First-principles data

Formula, Space group, Case, Functional, Longitudinal speed of sound in a polycrystal [km/s], Transverse speed of sound in a polycrystal [km/s], Elastic Debye temperature [K], measured
tetragonal LaSn2Pb, #123, -, DFT-PBEsol, 3.351, 1.817, 200.2, -
A15 V3Sb, -, -, DFT-PBEsol, 6.261, 3.348, 456.8, -
C15 SrIr2, -, -, PET-OMAD-S (machine-learned potential), 4.035, 1.966, 248.4, "Debye temperature 180 K (calorimetric, T³ term of the low-temperature heat capacity)"
galena (PbS), #225, pressurized to 1 GPa, PET-OMAD-S (machine-learned potential), 3.400, 1.813, 205.5, "PbS (Fm-3m) at ambient pressure: longitudinal speed of sound 3450 m/s (300 K, ultrasonic pulse-echo), transverse speed of sound 1900 m/s (300 K, ultrasonic pulse-echo); PbS (rock salt, Fm-3m) at ambient pressure: Debye temperature 229 K (300 K)"
MgHgS2, P-4m2, -2% uniaxial strain along [001], DFT-PBEsol, 3.989, 1.796, 209.7, -
zinc-blende GaP, -, -, PET-OMAD-S (machine-learned potential), 5.774, 3.292, 400.6, "longitudinal speed of sound 6.32 km/s (298 K), transverse speed of sound 3.75 km/s, Debye temperature 446 K (300 K)"
tiemannite (HgSe), -, -, r2SCAN+D3(BJ), 2.945, 1.251, 136.5, "Debye temperature 152 K (zinc blende, from elastic constants)"
zinc-blende ZnS, -, +2.25% shear deformation between [001] and [110], DFT-PBEsol, 5.459, 2.859, 355.8, "unstrained ZnS (F-43m): longitudinal speed of sound 5.398 km/s (295 K, Voigt-Reuss-Hill average of measured elastic constants); unstrained ZnS (sphalerite, F-43m): transverse speed of sound 2.56 km/s; unstrained ZnS (zinc blende, F-43m): Debye temperature 329 K (from elastic constants)"
half-Heusler MgCuSb, F-43m, -, PET-OMAD-S (machine-learned potential), 4.438, 2.485, 306.0, -
Al4PN3, P-43m, -, PET-OMAD-S (machine-learned potential), 9.262, 4.953, 706.8, -
TiNi2Al, Fm-3m, -, PET-OMAD-S (machine-learned potential), 6.233, 3.175, 457.9, Debye temperature 411 K (Heusler)
cubic LiMgN, #216, -, PET-OMAD-S (machine-learned potential), 9.300, 5.779, 873.1, -
rock-salt HfC, Fm-3m, at 12 GPa, PET-OMAD-S (machine-learned potential), 6.140, 3.601, 523.8, "HfC (Fm-3m) at ambient pressure: Debye temperature 549 K (calorimetric, per gram-atom of alloy, low-temperature heat capacity)"
tetragonal AlBP2, #115, -1.5% (110) biaxial strain, DFT-PBEsol, 9.130, 5.292, 702.5, -
rock-salt CaS, Fm-3m, at 1 GPa, PET-OMAD-S (machine-learned potential), 6.547, 3.875, 456.1, -
cubic CdAgSb, #216, -, PET-OMAD-S (machine-learned potential), 3.085, 0.934, 110.8, -
hexagonal Ti, #191, -, DFT-PBEsol, 6.496, 3.628, 473.4, "Ti (P63/mmc): longitudinal speed of sound 5.99 km/s (298 K), transverse speed of sound 3.125 km/s (polycrystal, 295 K), Debye temperature 420 K (compiled low-temperature limit)"
cubic Nb3VFe4Sb4, #215, -, DFT-PBEsol, 5.759, 3.009, 392.0, -
cubic Al4SbAs3, #215, -, PET-OMAD-S (machine-learned potential), 5.273, 2.969, 339.1, -
tetragonal Mg2AgAuSb2, #115, -, DFT-PBEsol, 3.774, 1.801, 213.7, -
cubic CaTl3, #221, -, PET-OMAD-S (machine-learned potential), 2.404, 1.250, 138.9, -
rutile SnO2, -, +2.25% (001) biaxial strain, DFT-PBEsol, 6.410, 3.572, 509.4, "unstrained SnO2 (P42/mnm): longitudinal speed of sound 7.046 km/s (single crystal, Voigt-Reuss-Hill average of ultrasonic elastic constants), transverse speed of sound 3.809 km/s (single crystal, Voigt-Reuss-Hill average of ultrasonic elastic constants); unstrained SnO2 (rutile, P42/mnm): Debye temperature 554.8 K (298 K, from elastic constants, Hill average of measured single-crystal constants)"
NaCl-type SnSe, -, -, DFT-PBEsol, 3.990, 2.280, 253.6, "SnSe (Pnma): transverse speed of sound 1250 m/s (ultrasonic pulse echo); SnSe (orthorhombic distorted rock salt, Pnma): Debye temperature 188 K (300 K); SnSe (α, Pnma): longitudinal speed of sound 2717 m/s"
cubic RuPd3, #221, -, DFT-PBE, 5.180, 2.694, 365.0, -
elpasolite Rb2NaInF6, -, cell parameters taken from Cs2NaInF6, PET-OMAD-S (machine-learned potential), 3.537, 2.076, 263.9, -
ZnO, F-43m, +2% uniaxial strain along [001], DFT-PBEsol, 5.868, 2.609, 385.0, "unstrained ZnO (P63mc): transverse speed of sound 2945 m/s (single crystal, thickness shear mode); unstrained ZnO (wurtzite, P63mc): Debye temperature 416 K (extrapolated to 0 K); unstrained ZnO (zincite, P63mc): longitudinal speed of sound 6.4 km/s"
cubic Rb2S, -, -, PET-OMAD-S (machine-learned potential), 3.121, 1.569, 156.3, -
cubic Ni3Pb, #221, -, PET-OMAD-S (machine-learned potential), 4.490, 2.248, 317.4, -
perovskite KTaO3, -, pressurized to 6 GPa, PET-OMAD-S (machine-learned potential), 7.324, 4.198, 601.6, "KTaO3 (cubic perovskite, Pm-3m) at ambient pressure: Debye temperature 594 K (from elastic constants)"
B2 ScZn, -, -, PET-OMAD-S (machine-learned potential), 5.046, 2.843, 359.5, -
cubic Pd3Rh, #221, -, DFT-PBEsol, 5.185, 2.526, 348.5, -
cubic BeZn3S4, #215, -, DFT-PBE, 5.840, 3.237, 405.0, -